Compound	Space group	System	Theory	Mean atomic volume [Å^3/atom]	expt.
Mg2Ag4Zn3	C2/m	-	r2SCAN meta-GGA	16.6	-
Ga6AsP5	C222	+0.8% uniaxial strain parallel to [010]	GFN1-xTB (tight binding)	22.8	-
Ca4Bi4O8IBr3	Cm	-	HSE06 hybrid DFT	20.5	-
GdYbS3	Cmcm	-	r2SCAN meta-GGA	22.6	-
C4H9ClO2S	P21/c	-	r2SCAN+rVV10	10.0	volume = 10.38 Å³/atom (130 K, diffraction)
CuOF2	C2/m	-	r2SCAN+rVV10	12.4	-
Si3Sb4	Fd-3m	-	PET-MAD-S 1.6 (machine-learned potential)	25.9	-
MgZnCo4S8	F-43m	biaxially strained by -1% in the (111) plane	CHGNet 0.3.0 (machine-learned potential)	16.2	-
Nb3N	P-6m2	-	r2SCAN meta-GGA	15.1	-
CuSb2Xe4F20	I-4	-	r2SCAN+U+rVV10	17.6	-
NiSn2	Fm-3m	-	GGA-PBEsol	19.8	-
titanium trisulfide	P21/m	-	SCAN	19.1	volume = 18.12 Å³/atom (293 K, diffraction)
BiRuO3F2	C2/c	-	r2SCAN meta-GGA	14.0	-
Co3Rh5	P4/mmm	-	GGA-PBEsol	12.4	-
CaAu3Bi	Cmcm	-	r2SCAN meta-GGA	23.4	-
CrB-type niobium monoboride	-	biaxially strained by +3% in the (010) plane	GGA-PBEsol	11.8	unstrained NbB (Cmcm): volume = 11.39 Å³/atom (diffraction)
PdSb2O6	P321	-	r2SCAN meta-GGA	11.6	-
P-phase NaNbO3	Pbcm	-	r2SCANh	11.8	volume = 11.89 Å³/atom (diffraction)
Cs6At2Br3	C2/m	-	r2SCAN+rVV10	57.2	-
Al2BP2As	I-4m2	biaxially strained by -1.6% in the (001) plane	DFT-LDA	17.2	-
Li2AgIrF8	Cmmm	-	r2SCAN meta-GGA	12.1	-
FeSi-type chromium monosilicide	-	-	PET-OMAD-S (machine-learned potential)	11.7	volume = 12.33 Å³/atom (diffraction)
Li3TaO4	C2/m	-2% biaxial strain in the (001) plane	GGA-PBEsol	9.0	unstrained Li3TaO4 (C2/c): volume = 9.43 Å³/atom (293 K, diffraction)
Ba2NbO3N	Immm	-	r2SCAN meta-GGA	16.3	-
CuHg2BSe2S2	C2	1/1 superlattice	GGA-PBEsol	20.4	-
Cs2SnBr2Cl2	I4/mmm	-	r2SCAN+rVV10	38.7	-
Sc7Ge2Te2	Imm2	+1.5% uniaxial strain parallel to [001]	PET-MAD-S 1.6 (machine-learned potential)	22.5	-
Si4PN3	C2/m	-	GGA-PBEsol	14.2	-
NiFe5	P2/m	-	EAM (force field)	11.6	-
Hf3RuPd2	P4/mmm	-	r2SCAN meta-GGA	17.7	-
ZrPd5Ga	P4/mmm	-	HSE06 hybrid DFT	16.1	-
Li3LuBr6	C2/c	-	r2SCAN+rVV10	25.0	-